When Y₂Ni₁₂Ge₇ in P6̄ is calculated with PBEsol+DMFT at 600 K with a fixed double counting, the relative DMFT spectral weight of the magnetic ions at the poorer gap edge (taken as 0 for no gap or a gap set by a wide band) is 0.00 %.
In experiments on unstrained CuAlO2 (delafossite, R-3m), the thermal conductivity is 3.5 W/(m K) (298 K) and the thermal conductivity is 3.5 W/(m K) (298 K, bulk material). We ran r²SCAN on delafossite copper aluminum oxide in R3̄m (-3% biaxial strain in the (11-20) plane) and found that its lowest Γ-point phonon frequency excluding acoustic modes (imaginary reported as negative) is 145.1 cm⁻¹, its Tr(κ_L)/3 at room temperature is 73.25 W m⁻¹ K⁻¹, its κ_L perpendicular to c at room temperature is 68.52 W m⁻¹ K⁻¹, its c-axis phonon thermal conductivity κ_ph at room temperature is 82.71 W m⁻¹ K⁻¹ and its mean κ_lat of the monoisotopic crystal at room temperature is 74.69 W m⁻¹ K⁻¹.
When Y₂RuAg in P4/mmm is calculated with r²SCAN, the yttrium electric field gradient (V_zz) is -0.36 ×10²¹ V/m², the asymmetry parameter of the electric field gradient at Y is 0.00, the ruthenium electric field gradient (V_zz) is 4.36 ×10²¹ V/m², the asymmetry parameter of the electric field gradient at Ru is 0.00, the absolute value of the nuclear quadrupole coupling constant of ruthenium is 48.5 MHz and the position of the highest-frequency peak in the ruthenium NQR spectrum is 14.5 MHz.
When NaTaO2 in P-6m2 is calculated with HSE, the theoretical E_g^dir is 1.99 eV and the theoretical E_g (with SOC) is 1.92 eV.
We ran r²SCAN on Zr₅AlSb₂ in I4/mcm and found that its ⟨q_Bader⟩(Zr) is 0.95 e, its ⟨q_Bader⟩(Al) is -1.30 e and its ⟨q_Bader⟩(Sb) is -1.72 e.
We ran HSE on As substituting for Ge or Si at the PtSi(110)/Si₀.₅Ge₀.₅(111) interface (1.25×10¹⁴ per cm²) (remark: a nearly equal site gives another shift; the Fermi level reaches a band edge; a lone dopant may differ; an idealized interface; the same calculation in r2SCAN failed its lab check) and found that its Schottky barrier height for electrons is 0.92 eV and its Φ_Bp is 0.00 eV.
When SrRh₂As₂ in P3₂21 (on the lattice of SrRh2P2) is calculated with r²SCAN, the lowest Γ-point phonon frequency excluding acoustic modes (imaginary reported as negative) is 87.02 cm⁻¹.
We ran r2SCAN+U on RbAgNpCl₆ in P3̄1c and found that its rubidium electric field gradient (V_zz) is -2.25 ×10²¹ V/m², its asymmetry parameter of the electric field gradient at Rb is 0.00, its absolute value of the nuclear quadrupole coupling constant of rubidium is 7.27 MHz, its position of the highest-frequency peak in the rubidium NQR spectrum is 3.63 MHz, its silver electric field gradient (V_zz) is 0.89 ×10²¹ V/m² and its asymmetry parameter of the electric field gradient at Ag is 0.00.
When Sc₂RuAg₃ in P4/mmm is calculated with r²SCAN, the magnetic moment per atom is 0.00 Bohr magnetons per atom.
We ran r²SCAN on Zr₅Ge₂As in I4/mcm and found that its volume-normalized absorption cross section of a small nanosphere in water (400–700 nm) is 14 μm²/μm³ and its volume-normalized absorption cross section of a small nanosphere in water (700–1350 nm) is 6.2 μm²/μm³.
We ran r2SCAN+rVV10 on a film of nickel chloride (0001) [R3̄m] on Ba₃Nb₂O₈(0001) [R3̄m] and found that its work of separation per unit area is 0.265 J/m2, its shortest interatomic distance across the interface is 3.53 Å and its interfacial dipole is 0.587 eV.
When Rb₂PbI₄ in C2/m is calculated with r²SCAN, the lowest Γ-point phonon frequency excluding acoustic modes (imaginary reported as negative) is 31.58 cm⁻¹.
When MnVTe₄ in P2/m is calculated with r2SCAN+rVV10, the E_exf is 23.9 meV Å⁻², the energy per atom required to isolate a layer from the bulk is 101 meV atom⁻¹, the monolayer density of states at the Fermi level is 0.30 per eV per atom, the single-layer work function Φ is 5.10 eV and the net magnetisation M of the isolated layer is 4.47 μB per formula unit.
We ran HSE on HfSSe in P63mc and found that its theoretical smallest valence-to-conduction band gap at the same k-point is 2.405 eV.
When RbNaMoF₆ in P3̄1c is calculated with r2SCAN+U shifted to the HSE06 gap, the refractive index at 589 nm (E ⊥ c) is 1.46 and the refractive index along the c axis at 589 nm is 1.45.
In experiments on TiN (Fm-3m), the volume is 9.51 Å³/atom (diffraction). When titanium nitride (TiN) in F4̄3m is calculated with TPSS, the volume is 12.2 Å³/atom.
When Sr₃LaFe₂Mo₂O₁₂ in P4̄ (double counting: following, kelvin: 600) is calculated with PBEsol+DMFT at 600 K, the relative DMFT spectral weight of the magnetic ions at the poorer gap edge (taken as 0 for no gap or a gap set by a wide band) is 0.00 %.
When CsNaSe in P4/nmm is calculated with r2SCAN + spin-orbit coupling, the r2SCAN band gap with spin-orbit coupling is 2.68 eV.
When titanium monosulfide (TiS) in Cmcm is calculated with GGA-PBEsol, the DOS within ~0.4 eV of E_F is 0.558 states/eV per atom and the maximum zone-centre vibrational frequency of the computational cell is 391.4 cm⁻¹.
When Mg₄Pd₂Sn₅ in P2/m is calculated with r²SCAN, the distance between the nearest magnesium and palladium atoms is 2.72 Å, the distance between the nearest palladium and tin atoms is 2.77 Å and the distance between the nearest magnesium and tin atoms is 3.07 Å.
When white tin (tin) (+1% uniaxial strain along [001]) is calculated with LDA+SOC, the lowest Γ-point phonon frequency excluding acoustic modes (imaginary reported as negative) is 47.25 cm⁻¹.
We ran r²SCAN on YRuCu in Cmcm and found that its theoretical band gap is 0.00 eV.
We ran r²SCAN on Mo2Rh5Ir in Amm2 and found that its interband ε_2 at 0.5 eV is 73, its interband ε_2 at 0.75 eV is 62, its interband ε_2 at 1 eV is 47, its interband ε_2 at 1.25 eV is 45, its interband ε_2 at 1.5 eV is 52 and its interband ε_2 at 2 eV is 55.
When Ga₄PAs₂Sb in P4̄m2 is calculated with GFN1-xTB (tight binding), the lowest Γ-point phonon frequency excluding acoustic modes (imaginary reported as negative) is 34.86 cm⁻¹.